First-principles data

Compound & Symmetry & System & Method & Remark & E_f [eV/atom] & experiment \\
\hline
Ca2Pd4SiGeP2 & Amm2 & - & GGA-PBEsol & - & -0.88 & - \\
Br6Cs2Th & P-3m1 & - & r2SCAN+rVV10 & - & -2.09 & - \\
fergusonite LaNbO4 & C2/c & - & PBE+D3 & - & -3.18 & - \\
CaCl2CsI & P4/mmm & - & r2SCAN+rVV10 & - & -2.38 & - \\
Mo5N3Nb & P3m1 & - & LDA & doubtful: it includes the strain energy of another functional's geometry & -0.75 & - \\
GdLaCuO4 & I4/mmm & random alloy & r²SCAN & - & -2.87 & - \\
Nb3W13 & Amm2 & - & r²SCAN & - & -0.04 & - \\
CrMn2NiTiZr & Cm & - & r²SCAN & - & -0.17 & - \\
CuSb(PO4)2 & P21/m & - & r²SCAN & - & -1.80 & - \\
RuIr3GaGe3 & R3 & - & r2SCAN+rVV10 & - & -0.25 & - \\
Al3Fe2Pd & P-3m1 & - & MS-B86bl & - & -0.55 & - \\
rock-salt RbI & Fm-3m & on the r2SCAN+rVV10 structure & RPA & - & -1.76 & formation enthalpy -330.6 kJ/mol, or -1.713 eV/atom (298 K, thermochemical tables) \\